DFT results

Crystal & Symmetry & System & Theory & Remark & Result & experiment \\
\hline
anti-ThCr2Si2-type La2BiO2 & - & H-for-O substitution (H_O), 1 out of 10 & HISS & doubtful: the cells may differ in a second way, such as a distortion that only some of them made, so their differences needn't come from the stated change & mean density of states in a window of roughly ±0.4 eV centred on E_F 0.085 states/eV per atom & - \\
Mo5Ge3C & P63/mcm, no. 193 & B-for-C substitution (B_C), 1 out of 4 & LDA & - & mean density of states in a window of roughly ±0.4 eV centred on E_F 0.739 states/eV per atom & - \\
Y2Fe2CSn2 & C2/m, no. 12 & Ru-for-Fe substitution (Ru_Fe), 1 out of 8 & optB88-vdW & - & mean density of states in a window of roughly ±0.4 eV centred on E_F 0.604 states/eV per atom & - \\
Ni & - & - & r²SCAN & - & mean density of states in a window of roughly ±0.4 eV centred on E_F 1.155 states/eV per atom; spin polarization near E_F -78.04 %; maximum atom-resolved spin moment 0.841 μ_B & ordered moment 0.6 μB (for Ni, reduced to saturation at 0 K) \\
La2Cu2O5 & Pbam & - & r²SCAN+SOC & - & mean density of states in a window of roughly ±0.4 eV centred on E_F 0.238 states/eV per atom & - \\
La2Pd3Zn6 & P-62m, no. 189 & - & r²SCAN & - & mean density of states in a window of roughly ±0.4 eV centred on E_F 0.477 states/eV per atom & - \\
V5Co & P2/m, no. 10 & - & HSE & - & mean density of states in a window of roughly ±0.4 eV centred on E_F 0.641 states/eV per atom & - \\
MgPd2Cu & C2/m, no. 12 & Co-for-Cu substitution (Co_Cu), 1 out of 8 & GGA-PBEsol & - & mean density of states in a window of roughly ±0.4 eV centred on E_F 0.345 states/eV per atom; spin polarization near E_F -31.18 %; net μ_spin per cell 2.049 μ_B; maximum atom-resolved spin moment 1.973 μ_B & - \\